Simulation summary

Calculations on HgSn2Br6 in C2/m with HSE06 yield a theoretical lowest direct bandgap of 2.90 eV, a theoretical E_g (with SOC) of 2.62 eV and a theoretical minimum direct band gap with spin-orbit coupling of 2.88 eV.
Calculations on Mo3NiB3 in Cmcm with r2SCAN yield a shear modulus μ of 202 GPa, an elastic modulus of 500 GPa, a Poisson coefficient of 0.24, a theoretical density of 8.78 g/cc, a B of 319 GPa and a Ranganathan–Ostoja-Starzewski anisotropy index of 0.10.
Calculations on Zr3TaFe8 in R3m with r2SCAN yield a μ_0M of 0.98 T and a spin polarization of the density of states at the Fermi level of 9 %.
Calculations on a (111)-oriented surface of half-Heusler MnAuSb (top layer Mn, then Au and, on the other side, top layer Sb, then Au) with r2SCAN yield a mean surface energy γ of 0.80 J m-2 and a mean tensile surface stress averaged over in-plane directions of 1.0 N/m.
With optB86b-vdW, we obtain for zirconium triselenide in P21/m an interlayer sliding barrier of 2.02 meV/Å^2 and an interlayer slip barrier (harder-to-shear interface if there are two) of 2.02 meV/Å^2.
Calculations on Sr4SnSiO8 in F222 with PBEsol yield a relative permittivity ε_r (electronic contribution, averaged over directions) of 3.329 and a directionally averaged long-wavelength refractive index of 1.825.
As measured, Ba2In2O5 (Ima2) has an optical gap of 2.94 eV (at an unstated temperature, by diffuse reflectance spectroscopy, on a polycrystal). With r2SCAN, we obtain for barium indate in Ima2 (+2% (001) biaxial strain) a theoretical band gap of 1.26 eV.
Calculations on Al2O3-HfO2-Y2O3-ZrO2 glass (molar ratio 19.5:37.6:14.8:28.2) with r2SCAN+rVV10 (remark: a learned potential made the glass) yield a minimum thermal conductivity κ_min at 300 K from the Cahill model of 1.0 W/m-K, a glass-limit thermal conductivity from Cahill's formula for T ≫ Θ_D of 1.2 W/m-K, a longitudinal speed of sound of 5.53 km s⁻¹ and a shear wave speed of 2.95 km s⁻¹.